zinc blende gallium monoarsenide in F-43m, cubic, +0.75% shear strain between [110] and [001]
functional: PBEsol
remark: without LO-TO splitting
top optical phonon: 269 cm⁻¹
observed: unstrained GaAs (F-43m): highest zone-centre phonon = 269.1 cm⁻¹ (polycrystal, 295 K, micro-Raman)

cubic RuSiV in F-43m, cubic
functional: PET-OMAD-S (machine-learned potential)
remark: without LO-TO splitting
top optical phonon: 307 cm⁻¹

zinc blende ZnSe in F-43m, cubic, -2% uniaxial strain along [001]
functional: PBEsol
remark: without LO-TO splitting
top optical phonon: 212 cm⁻¹
observed: unstrained ZnSe (zinc blende, F-43m): highest zone-centre phonon = 205 cm⁻¹ (powder, 300 K, Raman scattering)

monoclinic sodium yttrium bromide (Na3YBr6) in P21/c, monoclinic
functional: r2SCAN+rVV10
remark: without LO-TO splitting
top optical phonon: 215 cm⁻¹

hexagonal vanadium diboride
functional: PET-OMAD-S (machine-learned potential)
remark: without LO-TO splitting
top optical phonon: 932 cm⁻¹

trigonal As2O6Pb in P-31m, trigonal
functional: PET-OMAD-S (machine-learned potential)
remark: without LO-TO splitting
top optical phonon: 706 cm⁻¹

HgCdS2 in Ibam
functional: r2SCAN+rVV10
remark: without LO-TO splitting
top optical phonon: 360 cm⁻¹

Ru2GeHf in P4/mmm
functional: r2SCAN
remark: without LO-TO splitting
top optical phonon: 237 cm⁻¹